When ordered CsI₀.₇₅Cl₀.₂₅ (Im3̄m) is calculated with DFT-PBE, the harmonic average of the effective mass of holes over crystal directions is 0.876 m_0, the VRH shear modulus G is 8.11 GPa, the polycrystalline Young's modulus (Hill) is 20.67 GPa, the ν (Hill average) is 0.275, the speed of sound (longitudinal, polycrystalline) is 2.444 km s⁻¹ and the transverse elastic wave velocity in the polycrystal is 1.361 km s⁻¹.

We ran DFT-PBEsol on w-boron nitride (P6₃mc) and found that its harmonic average of the effective mass of holes over crystal directions is 0.692 m_0, its VRH shear modulus G is 388.9 GPa, its polycrystalline Young's modulus (Hill) is 873.1 GPa, its elastic constant C11 is 948.7 GPa and its elastic constant C12 is 139.2 GPa. In experiments on BN (cubic (c-BN), F-43m), the shear modulus is 405 GPa. In experiments on BN (phase not stated), the Young's modulus is 83 GPa (ceramic, hot pressed, about 5% porosity).

We ran DFT-PBE on cubic perovskite KZnF3 (Pm-3m) (remark: doubtful) and found that its harmonic average of the effective mass of holes over crystal directions is 1.272 m_0.

When Na5Li3Te4 (P-43m) is calculated with DFT-PBEsol, the harmonic average of the effective mass of holes over crystal directions is 0.580 m_0, the VRH shear modulus G is 10.48 GPa, the polycrystalline Young's modulus (Hill) is 27.17 GPa, the highest zone-center phonon frequency of the computed cell is 274.8 cm^-1, the mixing enthalpy with respect to Fm3̄m Li₂Te and Fm3̄m Na₂Te is 41.70 meV atom⁻¹ and the ν (Hill average) is 0.297.

We ran DFT-PBE on indium(III) phosphide (InP) (uniaxial [110] strain of -1.2%) and found that its harmonic average of the effective mass of holes over crystal directions is 0.094 m_0, its elastic strain energy is 1.040 meV atom⁻¹ and its stress along the uniaxial loading direction (positive for tension) is -1.028 GPa. As measured, unstrained InP (F-43m) has a hole mass of 0.64 m_e (weighted average).

When ordered MoSe₁.₅Te₀.₅ (P3̄m1) is calculated with WC (remark: doubtful: the gap is so narrow that the bands may be inverted), the harmonic average of the effective mass of holes over crystal directions is 1.536 m_0.

We ran rev-vdW-DF2 on germanium(II) fluoride (GeF₂) (Pnma) (uniaxial [010] strain of +1.5%) (remark: doubtful) and found that its harmonic average of the effective mass of holes over crystal directions is 6.329 m_0.

We ran DFT-PBE on lead zirconate titanate 50/50 (Pb₂ZrTiO₆) (P4/mmm) and found that its harmonic average of the effective mass of holes over crystal directions is 0.465 m_0.

When zinc silicon nitride (ZnSiN₂) (P3m1) (biaxially strained by +2% in the (0001) plane, cell otherwise fixed) is calculated with DFT-PBEsol, the harmonic average of the effective mass of holes over crystal directions is 0.556 m_0, the elastic strain energy is 10.12 meV atom⁻¹ and the mean in-plane stress (negative in compression) is 8.228 GPa.

We ran DFT-PBEsol on GaBP₂ (P3m1) (remark: doubtful: the gap is so narrow that the bands may be inverted) and found that its harmonic average of the effective mass of holes over crystal directions is 0.320 m_0.

When ordered AlP₀.₅Sb₀.₅ (P4̄m2) (under 2 GPa pressure) is calculated with DFT-PBE, the harmonic average of the effective mass of holes over crystal directions is 0.244 m_0.

When LiBaBi (P6₃/mmc) is calculated with DFT-PBEsol, the harmonic average of the effective mass of holes over crystal directions is 0.112 m_0, the VRH shear modulus G is 23.01 GPa, the polycrystalline Young's modulus (Hill) is 54.90 GPa, the elastic constant C11 is 66.70 GPa and the elastic constant C12 is 12.06 GPa.

We ran DFT (LDA) on fluorite cadmium(II) fluoride (under 5 GPa pressure) and found that its harmonic average of the effective mass of holes over crystal directions is 2.859 m_0.

We ran DFT (LDA) on MgZnSe2 (P3m1) (-0.5% biaxial strain in the (0001) plane) and found that its harmonic average of the effective mass of holes over crystal directions is 0.329 m_0, its elastic strain energy is 0.423 meV atom⁻¹ and its mean in-plane stress (negative in compression) is -0.530 GPa.

When wurtzite magnesia is calculated with DFT (LDA), the harmonic average of the effective mass of holes over crystal directions is 0.957 m_0.

We ran WC on cubic strontium difluoride (Fm3̄m) (biaxially strained by +1.5% in the (110) plane, cell otherwise fixed) (remark: doubtful) and found that its harmonic average of the effective mass of holes over crystal directions is 2.186 m_0.

We ran DFT (LDA) on CaMg₂P₂ (P3̄m1) and found that its harmonic average of the effective mass of holes over crystal directions is 0.324 m_0.

We ran DFT-PBE on ordered CdS₀.₇₅Te₀.₂₅ (Amm2) (biaxially strained by +2% in the (010) plane) (remark: doubtful: the gap is so narrow that the bands may be inverted) and found that its harmonic average of the effective mass of holes over crystal directions is 0.186 m_0.

When ScYAl2O6 (P-3m1) is calculated with DFT-PBEsol, the harmonic average of the effective mass of holes over crystal directions is 1.145 m_0.

When InAl₂PAs₂ (I4̄m2) (biaxially strained by +1.5% in the (001) plane, cell otherwise fixed) is calculated with DFT-PBEsol, the harmonic average of the effective mass of holes over crystal directions is 0.186 m_0, the elastic strain energy is 5.062 meV atom⁻¹ and the mean in-plane stress (negative in compression) is 2.243 GPa.

When wurtzite zinc(II) sulfide (P6₃mc) (under 5 GPa pressure) is calculated with DFT-PBEsol, the harmonic average of the effective mass of holes over crystal directions is 0.438 m_0, the VRH shear modulus G is 32.63 GPa, the polycrystalline Young's modulus (Hill) is 88.26 GPa, the elastic constant C11 is 145.3 GPa and the elastic constant C12 is 81.81 GPa. In experiments on ZnS (P63mc) at ambient pressure, the hole mass is 1.4 m_e (along c, top), the shear modulus is 33.3 GPa (single crystal), the Young's modulus is 87.3 GPa (single crystal), the C11 is 122 GPa (single crystal, ultrasonic) and the C12 is 59 GPa (single crystal, ultrasonic).

We ran DFT-PBE on rock-salt RbI (Fm-3m) (at 1 GPa) and found that its harmonic average of the effective mass of holes over crystal directions is 0.977 m_0.

We ran DFT-PBE on K2NiF4-type distrontium stannate (I4/mmm) (biaxially strained by -2.4% in the (100) plane) and found that its harmonic average of the effective mass of holes over crystal directions is 1.382 m_0, its elastic strain energy is 14.40 meV atom⁻¹ and its mean in-plane stress (negative in compression) is -6.396 GPa.

We ran DFT-PBEsol on zinc-blende CdSe (F-43m) and found that its harmonic average of the effective mass of holes over crystal directions is 0.130 m_0, its VRH shear modulus G is 15.31 GPa, its polycrystalline Young's modulus (Hill) is 41.86 GPa, its elastic constant C11 is 63.95 GPa and its elastic constant C12 is 46.71 GPa. In experiments on CdSe (F-43m), the Young's modulus is 53 GPa (film, on GaSb (211)B substrate, nanoindentation). In experiments on CdSe (P63mc), the hole mass is 0.6 m_e (density-of-states) and the shear modulus is 15.3 GPa.

We ran DFT-PBE on HfSiC₂ (R3m) (remark: doubtful) and found that its harmonic average of the effective mass of holes over crystal directions is 1.269 m_0.

We ran DFT-PBEsol on ordered Ge₀.₅Si₀.₅C (P4̄m2) (uniaxial [001] strain of -0.5%) and found that its harmonic average of the effective mass of holes over crystal directions is 0.416 m_0, its VRH shear modulus G is 167.6 GPa, its polycrystalline Young's modulus (Hill) is 395.6 GPa, its elastic constant C11 is 461.8 GPa and its elastic constant C12 is 28.75 GPa.

We ran DFT-PBEsol on ordered Cs₀.₇₅Na₀.₂₅Cl (Pm3̄m) (remark: doubtful) and found that its harmonic average of the effective mass of holes over crystal directions is 1.486 m_0.

When ordered Sc₀.₅Al₀.₅N (P4/mmm) is calculated with GLLB-SC, the harmonic average of the effective mass of holes over crystal directions is 0.430 m_0.

When Cd₃PbF₈ (Pm3̄m) is calculated with DFT-PBE, the harmonic average of the effective mass of holes over crystal directions is 2.376 m_0, the VRH shear modulus G is 21.72 GPa, the polycrystalline Young's modulus (Hill) is 60.08 GPa, the highest zone-center phonon frequency of the computed cell is 366.8 cm^-1, the mixing enthalpy with respect to Fm3̄m PbF₂ and Fm3̄m CdF₂ is 13.13 meV atom⁻¹ and the ν (Hill average) is 0.383.

We ran DFT (LDA) on ZnAl2Se4 (I-4) and found that its harmonic average of the effective mass of holes over crystal directions is 0.382 m_0.

When In₂AlPAs₂ (I4̄m2) is calculated with DFT (LDA), the harmonic average of the effective mass of holes over crystal directions is 0.108 m_0.

We ran GLLB-SC on zinc(II) oxide (ZnO) (biaxially strained by -0.75% in the (0001) plane) and found that its harmonic average of the effective mass of holes over crystal directions is 0.678 m_0. Measurements on unstrained ZnO (P63mc) find a hole mass of 0.59 m_e (overall value).